Compound & Space group & Case & experiment & Functional & Remark & Result \\
\hline
Sc2Pt5Ga & Pbam & - & - & r2SCAN & - & electric field gradient V_zz at Sc -1.27 ×10²¹ V/m²; quadrupole asymmetry parameter for scandium 0.02; abs(C_Q) for Sc 6.74 MHz; highest-frequency Sc NQR line 1.45 MHz; electric field gradient V_zz at Ga -3.88 ×10²¹ V/m²; quadrupole asymmetry parameter for gallium 0.90 \\
zinc-blende gallium phosphide & F-43m, #216 & N substitutional on P neighboring a Si substitutional on Ga & - & HSE06 & - & (+/0) level relative to the valence band maximum 1.77 eV; (+/0) level's depth below the conduction band minimum 0.47 eV; (0/−) level relative to the valence band maximum 1.83 eV; (0/−) level's depth below the conduction band minimum 0.40 eV \\
Hf2CN4 & P-3m1, #164 & - & - & PBEsol & - & static dielectric constant ε_0 17.5 \\
RaLiPo2 & P4/nmm, #129 & - & - & r²SCAN+rVV10 & - & ε″ (interband, 0.5 eV) 1.1; ε″ (interband, 0.75 eV) 0.34; ε″ (interband, 1 eV) 0.30; ε″ (interband, 1.25 eV) 0.48; ε″ (interband, 1.5 eV) 0.52; ε″ (interband, 2 eV) 0.62 \\
inverse spinel copper ferrite & Imma, #74 & - & - & r²SCAN+U & - & average QTAIM charge of Cu 1.23 e; average QTAIM charge of Fe 1.88 e; average QTAIM charge of O -1.25 e \\
Si2Te3 (silicon telluride) & P-31m, #162 & - & - & r²SCAN+rVV10 & - & mean atomic volume 28.3 A^3/atom \\
HfS2 (hafnium disulfide) & P63/mmc, #194 & scheme: MBD-FI, parts: layers & - & HSE06 without dispersion (on r²SCAN+rVV10's structures) & - & HSE06 exfoliation energy without dispersion correction -2.1 meV Å⁻² \\
ScBiS3(001) & P21/m, #11 & S-terminated, with Bi beneath & - & r²SCAN+rVV10 & - & azimuthally averaged tensile surface stress 0.5 N/m \\
Hg3TeS2 & Cc, #9 & - & - & r²SCAN+rVV10 & - & average QTAIM charge of Hg 0.45 e; average QTAIM charge of Te -0.16 e; average QTAIM charge of S -0.59 e \\
perovskite calcium ruthenium trioxide & - & bands: r2scan, kelvin: 600 & CaRuO3 (Pnma): band gap 0 eV (a metal, no gap) & r²SCAN+DMFT on the frontier bands at 600 K, paramagnetic & - & PM-phase bandgap E_g with the frontier bands treated in DMFT 0.0 eV \\
AlMnLa3S7 & P63, #173 & Zn substitutional on Mn, on 1 of 4 sublattice sites & - & PBEsol+DMFT & not the ground state & largest local d moment surviving at long times in the paramagnet 4.659 Bohr magnetons; max. d-shell μ_inst 4.695 Bohr magnetons \\
Pb2Sc3 & R-3m, #166 & - & - & LDA & - & mean atomic volume 25.2 A^3/atom \\
ZnCuP2O7 & P-1, #2 & - & - & r2SCAN & - & hole effective mass along [1−11] 8.8 m_0; hole effective mass along a direction 16° from [110] 48 m_0 \\
a-Ta2O5–La2O3–Al2O3 (79 mol% Ta2O5, 14 mol% La2O3, 7 mol% Al2O3) & - & - & - & r²SCAN+rVV10 & a learned potential made the glass & density ρ 7.102 g/cm³; Young modulus 84.546 GPa; average number of nearest neighbors per cation 5.739; average bond distance 2.046 Å; formation energy -3.136 eV/atom \\
CeAsO3 & P21/c & - & - & r²SCAN+U shifted to the HSE06 gap & - & direct optical absorption onset E_onset at 1 μm⁻¹ 4.00 eV; theoretical E_onset − E_g 0.17 eV; direct optical absorption onset E_onset at 10 μm⁻¹ 6.07 eV; direct optical absorption coefficient α at λ = 589 nm 0.00 per μm; ideal solar cell efficiency η (thickness L = 0.5 μm, direct absorption) 0.0 % \\
UBaLiTe3 & Cmcm, #63 & - & - & r²SCAN+rVV10 & - & plasma frequency 0.29 eV; rms band velocity at the Fermi level 2.00 ×10⁵ m/s; lowest plasma frequency ω_p 0.15 eV; maximum plasma frequency 0.45 eV; ρλ product along the best axis 626 ×10⁻¹⁶ Ω m²; degree of transport spin polarisation 100 % \\
Ga2SiS & I-42d, #122 & interstitial S & - & HSE06 & further charges may be stable & (0/2−) level relative to the valence band maximum 1.87 eV; (0/2−) level's depth below the conduction band minimum 0.24 eV \\
BiSiSe3 & R-3 & - & - & r²SCAN+rVV10 and r²SCAN & - & mean polar LO phonon energy 19 meV \\
CuBaTeF & P4/nmm, #129 & - & band gap 2.3 eV & HSE06 & - & theoretical VBM–CBM gap 2.01 eV \\
Ga2Zn3Pd3Ba3Si & Cm, #8 & - & - & WC & doubtful: it includes the strain energy of another functional's geometry & formation energy per atom -0.53 eV/atom \\
K2Cs2OAt2 & I4/mmm, #139 & - & - & SG4 & - & shear modulus (VRH average) 4.48 GPa; aggregate Young's modulus Y (VRH) 11.60 GPa; elastic constant C11 21.90 GPa; elastic constant C12 10.02 GPa; elastic constant C13 2.96 GPa \\
Ir3Co & Imm2, #44 & - & - & r2SCAN & - & reflectivity at 450 nm 66 %; reflectivity at 550 nm 67 %; reflectivity at 633 nm 68 %; reflectivity at 650 nm 68 % \\
C5H5O2N3 & P21/m, #11 & - & - & r²SCAN+rVV10 & - & average QTAIM charge of C 0.93 e; average QTAIM charge of H 0.13 e; average QTAIM charge of O -1.23 e; average QTAIM charge of N -0.95 e \\
Ga2InP3 & Cmc21, #36 & -1.2% isotropic strain within the (100) plane & - & r2SCAN & - & lowest optical phonon frequency at Γ (imaginary shown as negative) 54.67 cm-1; mean high-frequency relative permittivity 9.248; direction-averaged n(0) 3.041 \\
Sn2BeBr6 & C2/c, #15 & - & - & r²SCAN+rVV10 & - & minimum beryllium–bromine bond distance d_min 2.17 Å; minimum tin–bromine bond distance d_min 2.66 Å \\
I4/mmm In(110) on I4/mmm Pt2Si(112), fit 2 & - & - & - & r²SCAN+rVV10 & - & work of separation (WoS) 2.30 J m⁻²; shortest nearest-neighbour distance across the interface 2.73 Å; work function difference (film minus the substrate) -1.21 eV \\
cubic Li2Se(110)/trigonal SiO2(01-11) heterostructure & - & - & - & r²SCAN+rVV10 with HSE06 band edges & - & valence band offset of the film with respect to the substrate 3.37 eV; conduction band offset of the film with respect to the substrate -0.82 eV \\
beta-nickel hydroxide & - & - & optical gap 3.7 eV (approximate, p-type, discharged electrode material, optical absorption) & HSE06 & - & theoretical VBM–CBM gap 4.87 eV \\
Au2Pt3Ba8 & C2/m, #12 & - & - & r2SCAN & - & Ba 5p orbital occupancy per atom 6.0; Ba 5p-band center vs. E_F (occupied states) -14.25 eV; Pt 5d orbital occupancy per atom 9.5; Pt 5d-band center vs. E_F (occupied states) -2.99 eV; Au 5d orbital occupancy per atom 9.9; Au 5d-band center vs. E_F (occupied states) -4.55 eV \\
cubic RbCl(110)/rhombohedral SrCN2(01-12) heterostructure & - & - & - & r²SCAN+rVV10 with HSE06 band edges & - & valence band offset of the film with respect to the substrate -2.42 eV; conduction band offset of the film with respect to the substrate -0.535 eV \\
ZnPtNiCa2 & Imm2, #44 & - & - & r2SCAN & - & electric field gradient V_zz at Ca -2.72 ×10²¹ V/m²; quadrupole asymmetry parameter for calcium 0.91; abs(C_Q) for Ca 2.68 MHz; highest-frequency Ca NQR line 0.523 MHz; electric field gradient V_zz at Ni -4.99 ×10²¹ V/m²; quadrupole asymmetry parameter for nickel 0.49 \\
V3CsO6 & P21/m, #11 & - & - & r2SCAN & - & density ρ 4.01 g/cm³; energy relative to competing phases 72 meV atom⁻¹; cohesive energy E_c 5.72 eV/atom \\